YPd2B2C in I4/mmm by r²SCAN => mean Bader basin volume (Y) 14.4 Å³, mean Bader basin volume (Pd) 16.7 Å³, mean Bader basin volume (B) 5.9 Å³, mean Bader basin volume (C) 16.2 Å³
Ag2 Bi1 Sb1 Te4 in I-4m2, tetragonal by HSE06 => calculated band gap 0.00 eV
Ba2 Cu1 Ge1 Pd6 in C2/m, monoclinic by r²SCAN => permittivity at 633 nm (ε1) 1.6, permittivity at 633 nm (ε2) 20
Sn2MgO3 in Pmn21 by SCAN => mean electron mass 0.41 electron masses
Cu2 Mn1 Pd3 in P-3m1, trigonal by r²SCAN => magnetisation 0.67 T, spin polarisation at Fermi level -26 %
Ti4CN in P2/m by r²SCAN => interband ε2 (0.5 eV) 24, interband ε2 (0.75 eV) 21, interband ε2 (1 eV) 26, interband ε2 (1.25 eV) 20, interband ε2 (1.5 eV) 20, interband ε2 (2 eV) 17
Pd20 Sb7 in R-3, rhombohedral by r²SCAN => plasma frequency 2.93 eV, rms Fermi velocity 3.97 ×10⁵ m/s, resistivity times mean free path 24.3 ×10⁻¹⁶ Ω m², lowest plasma frequency 2.51 eV, highest plasma frequency 3.12 eV, resistivity times mean free path along best axis 22.0 ×10⁻¹⁶ Ω m²
La2NiSi3 in P6/mmm by r²SCAN => interband ε2 (0.5 eV) 20, interband ε2 (0.75 eV) 19, interband ε2 (1 eV) 18, interband ε2 (1.25 eV) 19, interband ε2 (1.5 eV) 26, interband ε2 (2 eV) 17
K2 Pt1 S1 Se1 in C2/c, monoclinic by r²SCAN => mean electron mass 0.58 electron masses
In1 O6 Sr2 Ta1 in Fm-3m, cubic by GW (G₀W₀@r2SCAN) => calculated band gap 6.12 eV [observed: In1 O6 Sr2 Ta1 (P21/c): band gap = 3.84 eV (powder, diffuse reflectance)]
Pd5SbSe2 in I4/mmm by r2SCAN+rVV10 => resistivity times mean free path along worst axis 37.9 ×10⁻¹⁶ Ω m²
Al1 Ga1 In2 P3 Sb1 in Cm, monoclinic, +2% biaxial strain in the (001) plane, other dimensions held by PBEsol (remark: without LO-TO splitting) => top optical phonon 359 cm⁻¹
antiperovskite Sc3SnC by PBEsol + spin-orbit coupling => electron phonon coupling lambda 0.17, three lowest branches share of lambda 6 %, superconducting temperature 0.00 K, superconducting temperature anisotropic 0.00 K, Sommerfeld coefficient with phonon enhancement 7.1 mJ/(K² mol of formula units), states of both spins at Fermi level 0.51 per eV per atom
In2 Pd9 Y1 in P4/mmm, tetragonal by r²SCAN => electrons per atom (filled shells, In 5p) 1.8, band centre from the Fermi level (filled shells, In 5p) -3.62 eV
Cl6 Cr1 Na3 in P-31c, trigonal by r2SCAN+U => mean electron mass 8.50 electron masses
Hf1 O4 Zr1 in Pc, monoclinic, (v_Zr–v_O) defect complex, an ordered alloy by HSE06 (remark: the host may rearrange around v_O–v_Zr(0)) => metastable transition level above valence band (0/-1) 1.66 eV, metastable transition level below conduction band (0/-1) 3.92 eV
I4 Pb1 Sn1 in C2/m, monoclinic by r2SCAN shifted to the HSE06 gap + spin-orbit coupling => calculated onset above band gap 0.10 eV, onset of direct absorption at 10 per μm 2.65 eV, direct absorption at 589 nm 1.1 per μm, efficiency of an ideal solar cell 0.5 μm thick by direct absorption 19.6 %
C40H20F10O6 in P-1 by r2SCAN+rVV10 => energy above hull 379 meV/atom, cohesive energy 5.33 eV/atom, density 1.70 g/cm³
Ni2 Si2 Zr1 in I4/mmm, tetragonal, +1% biaxial strain in the (001) plane by vdW-DF => calculated band gap 0.00 eV
Fe1 Sn4 in P4/mcc, tetragonal, +1.5% biaxial strain in the (001) plane by WC => density of states within about 0.2 eV of the Fermi level 0.458 states/eV per atom
wurtzite-stannite Cu2HgSiS4 by r2SCAN + spin-orbit coupling => valence spin splitting 1 meV, valence spin splitting coefficient α 0.06 eV Å, conduction spin splitting 0.00 meV
(101) Cd1 Hg1 Se2 surface in I-42d, tetragonal, top layer half a layer of Hg, then Se and Cd, from the bulk band edges by r2SCAN+rVV10 => surface electron affinity 5.76 eV
Cs2 F6 Rb1 Zn1 in Fm-3m, cubic by r²SCAN => interband ε2 (0.5 eV) 0.00, interband ε2 (0.75 eV) 0.00, interband ε2 (1 eV) 0.17, interband ε2 (1.25 eV) 1.5, interband ε2 (1.5 eV) 0.49, interband ε2 (2 eV) 0.00
Ba3 Mn2 O8 in R-3m, rhombohedral by r2SCAN+U => free energy of adsorbed OH 0.08 eV, overpotential of oxygen evolution 0.62 V, free energy of the step from OH to O 1.50 eV, distance from 1.6 eV of the free energy of the step from OH to O 0.10 eV